First-principles data

crystal  symmetry  theory  volume per atom [Å³ per atom]  experimental value
molybdenum(IV) oxide  Fm-3m  PBEsol  10  MoO2 (P21/c): volume 10.83 Å³/atom (diffraction)